DFT results

rhombohedral NpHO (space group No. 166) by r2SCAN -> average volume per atom 14.0 Å3/atom
monoclinic Mg₂PtZn₆ (space group No. 12) by r2SCAN -> average volume per atom 15.8 Å3/atom
tetragonal HfTiSn₄Al₆ (space group No. 121) by PBEsol -> average volume per atom 19.5 Å3/atom
monoclinic WO₂ by HSE06 -> average volume per atom 11.0 Å3/atom [expt.: volume = 11.09 Å³/atom (diffraction)]
3C-SiC (space group F-43m) by AM05 -> average volume per atom 10.4 Å3/atom [expt.: volume = 10.35 Å³/atom (diffraction)]
trigonal Cr₄Mn₃AlB₁₆ (space group No. 156) by revTPSS -> average volume per atom 7.8 Å3/atom
rhombohedral YNi₄GaAl₂ (space group No. 166) by PBEsol -> average volume per atom 14.1 Å3/atom
NbV3Ni8 (space group Immm), -0.5% biaxial strain in the (001) plane by r2SCAN -> average volume per atom 11.6 Å3/atom
triclinic K₂BaBr₆ (space group No. 2) by r2SCAN+rVV10 -> average volume per atom 33.8 Å3/atom
monoclinic MoH₂F₈ (space group No. 4) by r2SCAN+rVV10 -> average volume per atom 11.4 Å3/atom
hexagonal Mg₃Ru₂IrSn₃ (space group No. 189) by r2SCAN -> average volume per atom 17.5 Å3/atom
tetragonal V₂RuAg (space group No. 139) by r2SCAN -> average volume per atom 14.3 Å3/atom
SiS (space group Cmc21) by HSE06+D3(BJ) -> average volume per atom 21.3 Å3/atom
trigonal Au₂In₂Bi (space group No. 156) by r2SCAN -> average volume per atom 25.4 Å3/atom
tetragonal ordered Pt₃In₀.₇₅Al₀.₂₅ (space group No. 123) by r2SCAN -> average volume per atom 15.8 Å3/atom
tetragonal VMnGa (space group No. 107), ε_[001] = -0.75%, uniaxial by PBEsol -> average volume per atom 12.3 Å3/atom
tetragonal Sr₂CaAgN (space group No. 123) by r2SCAN+rVV10 -> average volume per atom 26.3 Å3/atom
monoclinic ordered In₀.₅Al₀.₅Se (space group No. 15) by PBEsol -> average volume per atom 25.0 Å3/atom
tetragonal Ni₂WCu (space group No. 123) by SCAN -> average volume per atom 11.8 Å3/atom
orthorhombic GdCuAl₂ (space group No. 65) by r2SCAN -> average volume per atom 19.2 Å3/atom
rhombohedral Cd₆HgTe₇ (space group No. 160) by Stillinger-Weber (force field) -> average volume per atom 33.9 Å3/atom
rhombohedral MnMo₄ (space group No. 166) by r2SCAN (remark: not the ground state) -> average volume per atom 15.3 Å3/atom
monoclinic C₁₀H₄Br₄N₂ (space group No. 9) by rVV10 -> average volume per atom 14.9 Å3/atom [expt.: volume = 15.21 Å³/atom (110 K, diffraction)]
YSc2N3 (space group P-3m1) by r2SCANh -> average volume per atom 12.4 Å3/atom
Cu2Ti4SbP5 (space group Fmm2) by HSE06 -> average volume per atom 15.2 Å3/atom
tetragonal Na₂Sr₂ZnHgBi₂ (space group No. 115), superlattice period 3 + 3 by r2SCAN -> average volume per atom 30.1 Å3/atom
RbSiH3 (space group P21/m) by r2SCAN -> average volume per atom 18.3 Å3/atom
tetragonal Ti₄WGe₃ (space group No. 140) by r2SCAN -> average volume per atom 15.7 Å3/atom
HfZrN2 (space group P-6m2), started as P-6m2 by r2SCAN -> average volume per atom 11.8 Å3/atom
Pt by LDA -> average volume per atom 14.7 Å3/atom [expt.: volume = 15.08 Å³/atom (diffraction)]
trigonal BaTiAs₂O₈ (space group No. 147), +4.5% (0001) biaxial strain by MACE-MPA-0 (machine-learned potential) -> average volume per atom 15.7 Å3/atom
tetragonal PtCOCl₂ (space group No. 84) by r2SCAN+rVV10 -> average volume per atom 20.8 Å3/atom [expt.: volume = 22.04 Å³/atom (diffraction)]